1. CoAgAl2 (space group P4/mmm): r2SCAN + spin-orbit coupling orbital moments (spins along c, Co) 0.022 μB
2. BaNdMn2O5 (space group #123): r²SCAN volume 13.5 Å³ per atom
3. P63mc CdBr2(0001) [4H polytype] on Fm-3m CaF2(111), fit 2: r2SCAN+rVV10 work of separation 0.192 J/m², shortest distance across 3.09 Å, interface dipole -0.130 eV
4. Y3O3Se (space group #148): r²SCAN electron Frohlich coupling 1.03, electron polaron binding 56 meV, electron polaron mass 0.71 m_e, hole Frohlich coupling 2.67, hole polaron binding 151 meV, mean longitudinal polar phonon 54 meV
5. SiAs4Te7 (space group P-3m1): HSE06 + spin-orbit coupling undoped Seebeck coefficient with scattering by density of states (300 K) -253 μV/K, undoped Seebeck coefficient with scattering by density of states (900 K) -88 μV/K
6. V4CuAgGa2 (space group #6): PBEsol volume 13.7 Å³ per atom
7. Sc8AuGa2 (space group #12): r²SCAN electrons per atom (filled shells, Ga 4p) 2.9, band centre from the Fermi level (filled shells, Ga 4p) -2.04 eV
8. SrB4O7 (space group #31): r2SCAN shifted to the HSE06 gap refractive index at 589 nm (along a) 1.72, refractive index at 589 nm (along b) 1.71, refractive index at 589 nm (along c) 1.72 [expt.: refractive index 1.7353 (at 589 nm, middle principal value)]
9. perovskite KCoF3: r2SCAN+rVV10 energy of formation -2.65 eV per atom
10. Ti2NbZnN (space group P4/mmm): r²SCAN permittivity at 633 nm (ε1) 7.3, permittivity at 633 nm (ε2) 27
11. Zn2AlO2N (space group #36), O-on-N antisite defect, atomic chemical potentials pinned by the products of host decomposition: r2SCAN with HSE06 band edges (remark: further charges may be stable) formation energy with Fermi level at valence band top (charge +1) -2.00 eV
12. Au(111) on ZrO2(210) (polar orthorhombic hafnia structure): r2SCAN+rVV10 (remark: this method failed a lab check: a work of adhesion's change between two substrates) work of separation 0.900 J/m², work of adhesion (at most twice the metal's surface energy) 0.898 J/m², contact angle 105 degrees
13. Ca3Pt3Al (space group #63): r²SCAN energy of formation -1.03 eV per atom
14. Ba4InReO8 (space group #65): r²SCAN volume 16.4 Å³ per atom
15. NaAc(CN2)2 (space group #97): r²SCAN field gradient Vzz (C) -4.28 ×10²¹ V/m², field gradient's asymmetry (C) 0.01, field gradient Vzz (N) 0.87 ×10²¹ V/m², field gradient's asymmetry (N) 0.64, quadrupole coupling size (N) 0.428 MHz, highest NQR line (N) 0.389 MHz
16. CaCd3O4 (space group P4/mmm), Sb substituting for Cd (site 2 of 2), 8.33% Sb: LDA density of states within about 0.4 eV of the Fermi level 0.056 states/eV per atom
17. InSiTe (space group R-3m), holes: HSE06 + spin-orbit coupling Seebeck coefficient at 600 K (doping 1e+18 per cm³) 470 μV/K, Seebeck coefficient at 600 K (doping 1e+19 per cm³) 276 μV/K, Seebeck coefficient at 600 K (doping 1e+20 per cm³) 112 μV/K
18. Y6Rh2Al (space group #71): r²SCAN reflectance (450 nm) 51 %, reflectance (550 nm) 56 %, reflectance (633 nm) 52 %, reflectance (650 nm) 53 %
19. Mn2Fe5Al (space group #139): r²SCAN nearest neighbours (Fe–Al) 2.51 Å, nearest neighbours (Fe–Fe) 2.51 Å, nearest neighbours (Mn–Mn) 2.52 Å
20. SrAg2SnSe2S2 (space group #5): r2SCAN+rVV10 electron mass (along b) 0.20 m_e, electron mass (along c) 0.31 m_e, electron mass (normal to the bc plane) 0.45 m_e
21. ZrTaV2Ge2 (space group #99): r²SCAN reflectance (450 nm) 52 %, reflectance (550 nm) 54 %, reflectance (633 nm) 55 %, reflectance (650 nm) 55 %
22. ScPd5In2 (space group #139), neutral missing Sc atom, 32-atom cell, chemical potentials of the pure elements: r²SCAN defect formation energy 4.61 eV
23. K3PtH5 (space group #127), n-type conduction: HSE06 + spin-orbit coupling Seebeck coefficient at 300 K (doping 1e+18 per cm³) -641 μV/K, Seebeck coefficient at 300 K (doping 1e+19 per cm³) -443 μV/K, Seebeck coefficient at 300 K (doping 1e+20 per cm³) -250 μV/K, Seebeck coefficient at 300 K (doping 1e+21 per cm³) -78 μV/K
24. kagome Fe3Sn2 (space group #166): BEEF-vdW net moment 1.30 μB per atom [expt.: net moment 1.18 μB/atom (roughly, at 5 K)]